DFT results

formula & space group & system & method & remark & result & measured \\
\hline
MnSiN2 & Pna21 & - & DFT (r2SCAN) & without LO-TO splitting & highest zone-center phonon frequency 944 cm⁻¹ & - \\
K2NiF4-type calcium orthogermanate & - & (001)-oriented surface, O-terminated, with Ca beneath, from the bulk band edges & DFT (r2SCAN) & - & surface ionization energy 4.6 eV & - \\
Cu2MgZrS4 & I-4 & - & DFT (r2SCAN) & - & density 3.73 g/cm³; energy above competing phases 79 meV/atom; cohesive energy 4.49 eV/atom & - \\
Li$_2$HgGa$_2$Br$_6$ & P$\bar{1}$ & - & r2SCAN+rVV10 & - & mean Bader basin volume (Li) 4.3 Å³; mean Bader basin volume (Hg) 41.2 Å³; mean Bader basin volume (Ga) 16.9 Å³; mean Bader basin volume (Br) 40.4 Å³ & - \\
rubidium calcium carbonate fluoride & P$\bar{6}$2m & - & DFT (r2SCAN) & - & electronic permittivity 2.34; ionic permittivity 5.09; refractive index 1.53; birefringence 0.109; reflectance below the gap 0.044; electronic polarisability 7.92 Å³ per formula unit & - \\
spinel FeRh$_2$S$_4$ & - & (100)-oriented surface, terminated by 2 S, with 2 Rh beneath and, on the other side, Fe-terminated, with 2 S beneath & DFT (r2SCAN) & - & mean surface energy 0.90 J/m²; mean tensile surface stress averaged over directions -0.2 N/m & - \\
CsNaOsCl$_6$ & C2 & - & r2SCAN+rVV10 & - & electron mass (along a) 16 m_e & - \\
RaCaCl4 & P2/c & - & r2SCAN+rVV10 shifted to the HSE06 gap & - & onset of direct absorption at 1 per μm 6.66 eV; theoretical onset above band gap 0.10 eV; onset of direct absorption at 10 per μm 7.35 eV; direct absorption at 589 nm 0.00 per μm; efficiency of an ideal solar cell 0.5 μm thick by direct absorption 0.0 % & - \\
HgCl2 & Pnma & - & HSE06+D3 & - & theoretical band gap 4.3 eV & band gap = 4.4 eV \\
Co$_2$CdIn$_5$ & Cccm & - & DFT (r2SCAN) & - & density 7.91 g/cm³; energy above competing phases 95 meV/atom; cohesive energy 2.74 eV/atom & - \\
ML WSSe (Se side down) on an In (101) electrode & - & - & r2SCAN+rVV10 & - & unrelaxed work of separation 0.392 J/m²; spacing 3.351 Å; work function of the contact 3.901 eV; change of vacuum level on adding the sheet 0.788 eV & - \\
Ca2MnHfO6 & P21/c & (010) surface, ending in O over O and Ca, from the bulk band edges & r2SCAN+U & - & surface ionization energy 6.9 eV & - \\
A15 niobium-tin & - & - & DFT (LDA) & - & volume 18 Å³ per atom & volume = 18.42 Å³/atom (diffraction) \\
TiFe$_5$Al$_4$ & P4/mmm & - & DFT (r2SCAN) & - & largest spin moment within a sphere 2.29 μB & - \\
BaPdAg$_2$In$_4$ & R$\bar{3}$m & - & DFT (r2SCAN) & - & interband ε2 (3 eV) 12; interband ε2 (5 eV) 4.4 & - \\
svyatoslavite (CAS2) & - & - & DFT (r2SCAN) & - & nearest neighbours (Si–O) 1.60 Å; nearest neighbours (Al–O) 1.72 Å; nearest neighbours (Ca–O) 2.36 Å & - \\
Sc4RuIr3 & Im-3m & - & DFT (r2SCAN) & - & density 10.82 g/cm³; energy above competing phases 2 meV/atom; cohesive energy 6.49 eV/atom; states at Fermi level 0.29 per eV per atom & - \\
ZrNi2In5 & I4/mmm & (100) surface, 4.3 Å film & DFT (LDA) & - & density of states within about 0.2 eV of the Fermi level 0.878 states/eV per atom & - \\
BaSbO3 & R-3 & -1.5% biaxial strain in the (11-20) plane & DFT (r2SCAN) & - & energy relative to the unstrained cell 4.517 meV/atom; mean in-plane stress, positive in tension -3.358 GPa & - \\
Ta$_4$N$_5$ & I4/m & - & DFT (r2SCAN) & - & mean phonon frequency (Ta) 146 cm-1; mean phonon frequency (N) 548 cm-1 & - \\
Rb$_3$CuO$_2$ & P2$_1$/c & mobile holes (h⁺) & r2SCAN with spin–orbit coupling & The undoped crystal's own electrons and holes change the coefficient by 10 μV/K or more up to 10¹⁸ per cm³ at 900 K, and the second set's often at heavier doping and lower temperature too. Those values hang on the gap, and on giving electrons and holes the same relaxation time. r2SCAN usually makes a gap too narrow. HSE06 gives these bands a gap of 3.05 eV; The holes are so heavy that they may hop rather than move in bands, which the calculation assumes & highest power factor over relaxation time (300 K) 1.2 ×10¹⁰ W/(m K² s); highest power factor over relaxation time (600 K) 1.2 ×10¹⁰ W/(m K² s); highest power factor over relaxation time (900 K) 1.0 ×10¹⁰ W/(m K² s) & - \\
Cd$_2$(CN$_2$)F$_2$ & C2/m & - & DFT (r2SCAN) & - & energy above hull 36 meV/atom; cohesive energy 4.06 eV/atom; density 4.95 g/cm³ & - \\
Zr$_2$CrN & R$\bar{3}$m & - & hybrid DFT (HSE06) & - & lowest optical phonon at the zone centre (negative if imaginary) 93.61 cm⁻¹ & - \\
Ti$_6$MoWFe$_4$ & I4/mmm & - & DFT (LDA) & doubtful: it includes the strain energy of another functional's geometry & formation energy -0.3 eV per atom & - \\
NaOsH2Br8 & C2/m & - & r2SCAN+rVV10 & - & largest spin moment within a sphere 1.68 μB & - \\
Na$_2$InAlS$_4$ & I$\bar{4}$ & - & r2SCAN+rVV10 & - & energy above hull 36 meV/atom; cohesive energy 3.85 eV/atom; density 2.75 g/cm³ & - \\
monoclinic copper niobate & - & (010)-oriented surface, terminated by half a plane of Cu, with O, O, Nb, O, O, Nb, O, O, Cu and O beneath & DFT (r2SCAN) & - & moment within spheres of topmost atoms (Cu) 0.61 μB & - \\
ordered SnTe$_{0.25}$S$_{1.75}$ & P3m1 & - & DFT (LDA) & - & hole mass (harmonic mean over directions) 0.470 m_e; shear modulus (Hill average) 22.95 GPa; Young's modulus (Hill average) 57.19 GPa; elastic constant C11 126.4 GPa; elastic constant C12 34.56 GPa & - \\
YIrSi$_2$ & Immm & - & DFT (r2SCAN) & - & bulk modulus 148 GPa & - \\
Zn$_4$AsNI$_2$ & I$\bar{4}$ & - & DFT (r2SCAN) & - & electron mass (in the ab plane) 0.17 m_e; electron mass (along c) 0.18 m_e & - \\
ordered Cd$_{0.5}$Hg$_{0.5}$Te & P$\bar{4}$m2 & SL with (m, n) = (1, 1) & evGW0@r2SCAN & - & theoretical band gap 0.6 eV & - \\
KCe(CO3)2 & C2/c & - & r2SCAN+U & - & volume 14 Å³ per atom & - \\